Calculated properties

| Crystal | Space group | System | Method | Remark | Result | lab value |
|---|---|---|---|---|---|---|
| tetragonal F4 N2 Sr1 Th2 | P4/nmm, no. 129 | - | r²SCAN | - | volume 16.1 Å³/atom | - |
| RbPbI3 | Cmcm | - | r2SCAN+rVV10 | - | formation energy -1.15 eV/atom | - |
| LiCo2O4 | I41/amd | - | r2SCAN+U | - | largest atomic moment 1.02 μB; magnetisation 0.00 T; lead of parallel spins over the best other order -4 meV per magnetic atom | - |
| Bi1 Br4 O4 Sb3 | - | 2D slab | WC | doubtful | ionization energy 6.64 eV | - |
| hexagonal Al3 La1 Ni2 | P6/mmm, no. 191 | - | r²SCAN | - | phonon-limited resistivity at 300 K 25.8 μΩ cm | - |
| RbPt2In2 | I4/mmm | no spin | r²SCAN | - | bulk modulus 72 GPa | - |
| Th2Au | I4/mcm | - | PBEsol with the coupling to phonons | - | Sommerfeld coefficient γ 16.67 mJ/(mol K²) | - |
| HfCuGa | P-6m2 | - | GGA-PBE | - | density 10.49 g/cm³; energy above competing phases -39 meV/atom; cohesive energy 4.58 eV/atom; states at Fermi level 0.28 per eV per atom | - |
| GeSb2Se2Te2 | R3m | sheet, 1 layer | rev-vdW-DF2 | - | cleavage energy 0.41 J/m2 | - |
| NaCl-type SrS | - | - | LDA | - | volume 26.0 Å³/atom | volume = 27.14 Å³/atom (diffraction) |
| hexagonal I3 Ni1 Rb1 | P6$_{3}$/mmc, no. 194 | - | r2SCAN+rVV10 | - | density 5.05 g/cm³; energy above competing phases 53 meV/atom; cohesive energy 2.85 eV/atom | - |
| tetragonal Al1 Ir2 Mn2 | I4/mmm, no. 139 | pair: Al Mn | a learned potential | - | cost of the cheapest exchange of two atoms by a learned potential, in cells that it relaxed and DFT didn't 0.21 eV; height of the lowest other order in the smallest cells, or in any if it lies clearly below the crystal, by a learned potential, in cells that it relaxed and DFT didn't 62 meV per atom | - |
| orthorhombic Br2 Sn1 | Pnma, no. 62 | - | r2SCAN+rVV10 | - | volume 30.8 Å³/atom | - |
| tetragonal Ca1 Po4 Rb2 Sn1 | I-42m, no. 121 | - | r2SCAN+rVV10 | - | net magnetic moment 0.00 μB/atom | - |
| trigonal F2 I1 K3 | P-3m1, no. 164 | - | r²SCAN | - | net magnetic moment 0.00 μB/atom | - |
| GaScIn2N4 | I-4m2 | - | GGA-PBEsol | - | volume 11.5 Å³/atom | - |
| Ni3Sn-type LaAl3 | P63/mmc | - | PBEsol with the coupling to phonons | - | Sommerfeld coefficient γ 4.61 mJ/(mol K²) | - |
| elpasolite (NH$_{4}$)$_{2}$NaCrF$_{6}$ | - | start: r²SCAN | spin-polarised G0W0@r2SCAN (with PBE+U's spin-orbit coupling added) | - | band gap by G0W0 from r2SCAN with spin-orbit coupling 6.93 eV; splitting of the conduction edge between the spins by G0W0 from r2SCAN with spin-orbit coupling 0.93 eV; margin from the conduction edge up to the lowest empty d level by G0W0 from r2SCAN with spin-orbit coupling 0.00 eV | - |
| tetragonal HfO$_{2}$ | - | -1% biaxial strain in the (001) plane | GGA-PBEsol | - | mean electronic relative permittivity 5.129 | unstrained HfO2 (phase not stated): electronic permittivity = 4 (refractive index squared) |
| MoP | P-6m2 | +1.6% uniaxial strain along [0001], other dimensions held | GGA-PBEsol | - | density of states within about 0.2 eV of the Fermi level 0.384 states/eV per atom; mean Fermi velocity 6.296 10⁵ m/s; Drude plasma energy (mean over directions) 5.522 eV; Drude plasma energy (in the basal plane) 5.190 eV; Drude plasma energy (along c) 6.131 eV; resistivity times mean free path, ρλ (mean over directions) 11.11 10⁻¹⁶ Ω m² | - |
| rhombohedral ordered In$_{0.5}$Ga$_{0.5}$P$_{0.25}$As$_{0.75}$ (11-20) surface | R3m, no. 160 | 4.1 Å film | LDA | - | mean distance to the nearest neighbour 2.398 Å; distance between the film's outermost nuclei 2.818 Å; shortest distance between two atoms 2.270 Å | - |
| tetragonal ordered Mg$_{0.5}$Zn$_{0.5}$O | I4$_{1}$/amd, no. 141 | - | SevenNet-0 (machine-learned potential) | - | volume 9.9 Å³/atom | - |
| triclinic Cd1 In37 Rh5 Zn1 | P1, no. 1 | - | r²SCAN | - | density 7.89 g/cm³; cohesive energy 2.86 eV/atom; states at Fermi level 0.37 per eV per atom | - |
| Zr2CoGe2 | C2/m | - | r²SCAN | - | volume 16.9 Å³/atom | - |